Computed values

compound, symmetry, case, theory, remark, mean linear thermal expansion coefficient at 300 K [10⁻⁶/K], mean Grüneisen parameter at 300 K, heat capacity at constant pressure at 300 K [J/(mol K)], entropy at 298.15 K [J/(mol K)], experiment
half-Heusler BiNiSc, -, -, PBEsol, -, 10.89, 1.650, 71.85, 101.01, -
HgZnSe2, #115, -, PBEsol, -, 5.790, 0.641, 96.28, 171.96, -
NaCl-type RbBr, -, -, PBEsol, -, 38.42, 1.567, 52.08, 108.18, "linear thermal expansion coefficient 36.98 10⁻⁶/K (rock-salt, single crystal, 270 K, interferometry), Grüneisen parameter 1.43 (NaCl structure, 298 K, thermodynamic), heat capacity 51.4 J/(mol K) (283 K), standard entropy 110 J/(mol K) (298.15 K, evaluated compilation)"
rock-salt ZnO, -, -, PBE, -, 16.30, 2.301, 45.16, 50.72, "ZnO (Fm-3m): linear thermal expansion coefficient 15.9 10⁻⁶/K (nanostructure, 298 K, X-ray powder diffraction); ZnO (wurtzite, P63mc): Grüneisen parameter 0.801 (298 K, thermodynamic, from expansion, bulk modulus and heat capacity), heat capacity 40.2 J/(mol K) (298 K), standard entropy 43.9 J/(mol K)"
rock-salt AgBr, -, -, PET-OMAD-S (machine-learned potential), -, 27.29, 2.311, 52.02, 105.88, "linear thermal expansion coefficient 35 10⁻⁶/K (cubic, 350 K), Grüneisen parameter 2.354 (rock salt, 298 K), heat capacity 52.4 J/(mol K) (298.15 K, evaluated compilation), standard entropy 25.6 cal/(mol K) (NaCl type, 298 K)"
ZnSe, -, -, LDA, -, 6.673, 0.799, 47.32, 70.60, "linear thermal expansion coefficient 7.6 10⁻⁶/K (zincblende), Grüneisen parameter 0.75 (high-temperature value, thermal expansion), heat capacity 48 J/(mol K) (polycrystal, 298 K), standard entropy 16.8 cal/(mol K) (298 K)"
Sn4Ni4Zr3Hf, #215, -, PET-OMAD-S (machine-learned potential), -, 8.931, 1.606, 285.6, 385.9, -
Ti3TaC4, #221, -, PBEsol, -, 5.474, 1.657, 141.84, 114.24, -
Mg8Si3Ge, Pm-3m, -, LDA, -, 13.94, 1.356, 275.4, 314.2, -
cubic CdSe, #216, -, PBEsol, -, 3.867, 0.428, 48.20, 86.22, "CdSe (P63mc): linear thermal expansion coefficient 3.8 10⁻⁶/K (300 K); CdSe (α, P63mc): heat capacity 49.43 J/(mol K) (298 K), standard entropy 86.5 J/(mol K) (298 K)"
stishovite (SiO2), -, -, PET-OMAD-S (machine-learned potential), -, 4.555, 1.258, 42.81, 25.296, "linear thermal expansion coefficient 8 10⁻⁶/K (stishovite, along a, 291 to 773 K), Grüneisen parameter 1.2 (stishovite), heat capacity 42.93 J/(mol K) (stishovite, 298 K), standard entropy 24 J/(mol K) (polycrystal, 298.15 K, thermal relaxation calorimetry)"
BiAg4Mg4Sb3, #215, -, PET-OMAD-S (machine-learned potential), -, 20.24, 2.095, 300.1, 496.7, -
Hg3CdTe4, #215, -, PBEsol, -, 5.576, 0.594, 196.32, 413.68, -
rock-salt TaC, -, at p = 8 GPa, PBEsol, -, 4.619, 1.872, 36.56, 39.90, "TaC (B1 (NaCl), Fm-3m) at ambient pressure: linear thermal expansion coefficient 6.3 10⁻⁶/K (MC_x); TaC (Fm-3m) at ambient pressure: heat capacity 36.8 J/(mol K) (298.15 K), standard entropy 10.11 cal/(mol K) (298 K)"
Bi3Ag4Mg4Sb, #215, -, PET-OMAD-S (machine-learned potential), -, 19.21, 1.915, 300.0, 520.8, -
AlBN2, Cm, -, PBEsol, -, 3.413, 1.007, 52.16, 31.004, -
Al4As3P, #215, -, PET-OMAD-S (machine-learned potential), -, 3.603, 0.472, 174.80, 212.40, -
B2AsN, #115, -, PBEsol, -, 5.117, 1.206, 60.12, 43.80, -
CsCl-type SiRu, -, -, PBEsol, -, 7.869, 2.203, 44.76, 46.62, -
Y4SeS3, #221, -, PBEsol, -, 11.80, 1.905, 191.20, 254.80, -
Sn2Ni2TiZr, #115, -, PBEsol, -, 8.381, 1.569, 141.06, 180.36, -
K2BrCl, P4/mmm, -, PET-OMAD-S (machine-learned potential), -, 42.16, 1.660, 103.96, 183.72, -
rock-salt KBr, #225, -, PBEsol, -, 38.58, 1.589, 51.72, 95.62, "linear thermal expansion coefficient 38.5 10⁻⁶/K (cubic, 300 K), Grüneisen parameter 1.43 (adiabatic decompression), heat capacity 52.3 J/(mol K) (298 K), standard entropy 22.96 cal/(mol K) (298 K)"
Ga2SbP, #115, -, PET-OMAD-S (machine-learned potential), -, 5.779, 0.668, 92.40, 131.52, -
NaCl-type YSb, -, -, PBEsol, -, 10.76, 1.501, 49.18, 77.86, -
fluorite-type CoSi2, #225, -, PET-OMAD-S (machine-learned potential), -, 6.446, 1.345, 63.69, 59.37, "linear thermal expansion coefficient 10.14 10⁻⁶/K, heat capacity 65.47 J/(mol K) (298.15 K), standard entropy 15.3 cal/(mol K) (CaF2 type, 298 K)"
GaSb, -, at p = 2 GPa, PBEsol, -, 4.554, 0.589, 47.48, 76.32, "GaSb (F-43m) at ambient pressure: Grüneisen parameter 0.75 (high-temperature value, thermal expansion), heat capacity 48.5 J/(mol K) (298.15 K), standard entropy 76.1 J/(mol K) (298.15 K, evaluated compilation); GaSb (zincblende, F-43m) at ambient pressure: linear thermal expansion coefficient 6.9 10⁻⁶/K (300 K)"
RhCu, #123, -, PBEsol, -, 10.65, 2.158, 50.24, 66.80, -
Zn4TeO3, #215, -, PBEsol, -, 8.424, 1.065, 178.24, 234.64, -
zinc-blende ZnS, #216, -, PET-OMAD-S (machine-learned potential), -, 6.243, 0.731, 45.22, 58.96, "linear thermal expansion coefficient 6.36 10⁻⁶/K (zincblende, 300 K), Grüneisen parameter -0.14 (zincblende, low-temperature limit, from thermal expansion), heat capacity 46 J/(mol K) (298.15 K, evaluated table of thermochemical data), standard entropy 57.7 J/(mol K) (sphalerite, 298.15 K)"
rock-salt LiH, -, -, PET-OMAD-S (machine-learned potential), doubtful, 11.06, 0.445, 27.58, 18.636, "linear thermal expansion coefficient 41.9 10⁻⁶/K (polycrystal, 300 to 533 K, mean, pressed rods, dilatometry), heat capacity 6.68 cal/(mol K) (298 K), standard entropy 20 J/(mol K) (cubic)"
Au, -, -, PBEsol, -, 14.25, 3.151, 25.69, 47.74, "linear thermal expansion coefficient 14.2 10⁻⁶/K (298 K, CRC Handbook value), Grüneisen parameter 2.95 (fcc, 298 K), heat capacity 25.8 J/(mol K) (fcc, 291 K), standard entropy 47.4 J/(mol K) (fcc, 298 K)"